Computed values

Task: estimate the r²SCAN result for LaScCu2 [P4/mmm, no. 123].
Answer: bulk modulus 72 GPa

Task: estimate the r²SCAN result for Ca3InGa [Cmcm, no. 63].
Answer: bulk modulus 30 GPa

Task: estimate the PBEsol result for Hf2AlC MAX phase [P6_3/mmc, no. 194].
Answer: bulk modulus 144 GPa

Task: estimate the r²SCAN result for LaNiBi [F-43m, no. 216].
Answer: bulk modulus 77 GPa

Q: What does PBEsol give for TaMoCN [Pmm2, no. 25]?
A: The bulk modulus is 364 GPa.

As measured, InTe (I4/mcm) has a bulk modulus of 28.7 GPa (high-pressure diffraction).
Q: What does r2SCAN+rVV10 give for InTe [C2/m]?
A: The bulk modulus is 24 GPa.

Q: What does r²SCAN give for NaScSi2O6 pyroxene?
A: The bulk modulus is 112 GPa.

Task: estimate the r2SCAN+U result for La3MoO6 [R-3, no. 148].
Answer: bulk modulus 124 GPa

Q: What does r²SCAN give for ScCoZn [Imma, no. 74]?
A: The bulk modulus is 129 GPa.

Task: estimate the r²SCAN result for LaScS3 [Pnma, no. 62].
Answer: bulk modulus 78 GPa

Task: estimate the HSE06 result for Y2CoCu [P4/mmm] (remark: not the ground state; doubtful).
Answer: bulk modulus 63 GPa

Task: estimate the r²SCAN result for Bi2PdO4 [P4/ncc, no. 130].
Answer: bulk modulus 55 GPa

Q: What does r²SCAN give for HfZr2FeRh2Al3 [Amm2, no. 38]?
A: The bulk modulus is 145 GPa.

Task: estimate the r²SCAN result for La2Ni3RuGa4 [P-4m2, no. 115].
Answer: bulk modulus 112 GPa

Task: estimate the PBEsol result for Ti2RuNi2Ag5 [P4/mmm, no. 123].
Answer: bulk modulus 144 GPa

Task: estimate the r²SCAN result for La3PdAg2In3 [P-62m].
Answer: bulk modulus 68 GPa